formula & symmetry & system & method & remark & result & observed \\
\hline
Cs2RbYF6 & Fm-3m & - & PBE & - & volume 23.6 A^3/atom & volume = 22.29 Å³/atom (diffraction) \\
Ba2AuBi & Fm-3m & - & PBE & - & E_form -0.90 eV per atom & - \\
LuMnO3 & Pnma & - & PBE & - & volumetric mass density 8.26 g/cm³; energy above the lowest-energy combination of other phases 47 meV/atom; cohesive energy of the solid 6.08 eV per atom & - \\
B2 IrAl & - & at 6 GPa & AM05 & doubtful & DOS near E_F (about ±0.2 eV) 0.214 states/eV per atom & - \\
ScAl2N3 & I-4m2 & - & PBEsol on HSE06 bands + spin-orbit coupling & - & 300 K electron mobility averaged over x, y and z 457.8 cm² V⁻¹ s⁻¹; in-plane (basal) electron mobility at 300 K 474.2 cm² V⁻¹ s⁻¹; 300 K electron mobility along the crystallographic c-axis 425.0 cm² V⁻¹ s⁻¹; isotropically averaged hole mobility (T = 300 K) 21.11 cm² V⁻¹ s⁻¹; μ_h (⊥ c, 300 K) 18.31 cm² V⁻¹ s⁻¹; c-axis μ_p at 300 K 26.73 cm² V⁻¹ s⁻¹ & - \\
MnFePtNi5 & P4/mmm & - & PBEsol & - & DOS near E_F (about ±0.4 eV) 0.932 states/eV per atom; spin polarisation of the electronic states near the Fermi level -19.53 %; largest local spin magnetic moment μ_spin 3.270 μB & - \\
Ra2ZnN2 & I4/mmm & - & HSE06 & - & computed direct band gap 1.14 eV; computed SOC-corrected band gap 0.97 eV & - \\
strontium subnitride & R-3m & on the lattice of Ca2N & PBEsol & - & DOS near E_F (about ±0.2 eV) 0.366 states/eV per atom; average v_F 4.084 10⁵ m/s; shear modulus (VRH average) 14.54 GPa; Hill-averaged Young's modulus 40.27 GPa; C11 110.8 GPa; C12 47.70 GPa & - \\
CsCl-type ruthenium aluminide & - & - & PBE & - & DOS near E_F (about ±0.2 eV) 0.806 states/eV per atom; average v_F 5.480 10⁵ m/s; isotropically averaged Drude plasma energy 7.666 eV; ρ_0λ averaged over transport directions 5.654 10⁻¹⁶ Ω m² & - \\
perovskite KUO3 & - & - & r2SCAN+U & - & largest site-resolved magnetic moment 0.93 μB; saturation magnetisation μ_0M_s 0.00 T; ferromagnetic stabilization energy relative to the lowest competing magnetic order -16 meV per magnetic atom & ordered moment = 0.2 μB (for U, low-temperature neutron powder diffraction) \\
TlYS2 & R-3m & - & r2SCAN & - & magnetic moment 0.00 μ_B/atom & - \\
rock-salt LiCl & Fm-3m & at 5 GPa & PBEsol & - & bulk elastic modulus 56 GPa & LiCl (NaCl structure, Fm-3m) at ambient pressure: bulk modulus = 29.7 GPa (298 K, adiabatic) \\
vacancy-ordered double perovskite cesium tin(IV) chloride & Fm-3m & +0.5% biaxial strain in the (001) plane & PBEsol & - & wavenumber of the lowest-lying optical phonon at the Brillouin zone centre (negative if imaginary) 45.21 cm-1 & - \\
Zr5Bi3As & P63/mcm & - & r2SCAN & - & volumetric mass density 9.49 g/cm³; energy above the lowest-energy combination of other phases 30 meV/atom; cohesive energy of the solid 4.90 eV per atom; DOS at E_F 0.69 per eV per atom & - \\
MnCoPt2Al2 & P4/mmm & - & r2SCAN & the magnetic order is undecided & largest site-resolved magnetic moment 4.15 μB; saturation magnetisation μ_0M_s 0.00 T; spin polarization ratio at the Fermi energy (absolute value) 0.0 %; ferromagnetic stabilization energy relative to the lowest competing magnetic order -3.7 meV per magnetic atom & - \\
ordered Ta0.5Nb0.5N & P-6m2 & - & PET-OMat-S (machine-learned potential) & - & shear modulus (VRH average) 218.0 GPa; Hill-averaged Young's modulus 536.4 GPa; C11 615.6 GPa; C12 192.0 GPa; C13 151.7 GPa; C33 770.8 GPa & - \\
Fe4Co & Fmmm & +2% uniaxial strain along [010], other dimensions held & MEAM (force field) & - & strain energy 4.408 meV/atom; tension-positive uniaxial stress 5.964 GPa & - \\
tetragonal platinum monosulfide & - & -3% biaxial strain in the (001) plane & r2SCAN+rVV10 & - & volume 17.9 A^3/atom & unstrained PtS (P42/mmc): volume = 18.36 Å³/atom (diffraction) \\
CuGeI3 & P-3m1 & interstitial H & the study of a defect (r2SCAN+rVV10, against HSE06's band edges) & - & defect formation enthalpy at mid-gap E_F under the growth conditions most favourable to the defect 1.71 eV; ΔE_form(H_i, q = +1, E_F = E_VBM) for a H2 gas reservoir 1.04 eV & - \\
TaWTiRu & F-43m & - & r2SCAN & - & bulk resistivity at room temperature 10.4 uOhm cm & - \\
Sc2TcAu & P4/mmm & - & r2SCAN & - & line resistivity at 8 nm linewidth and 300 K (square cross-section, r2SCAN) 17.9 uOhm cm & - \\
V4AlC3 MAX phase & P63/mmc & - & PBEsol & - & DOS near E_F (about ±0.4 eV) 0.415 states/eV per atom & - \\
β-germanium monotelluride & - & - & r2SCAN+rVV10 & - & volumetric mass density 6.33 g/cm³; cohesive energy of the solid 3.30 eV per atom & density = 6.14 g/cm³ (halite); GeTe (R3m): cohesive energy = 589 kJ/mol, or 3.05 eV per atom (heats of formation) \\
BeAl2TiO6 & P-1 & - & r2SCAN & - & bulk elastic modulus 227 GPa & - \\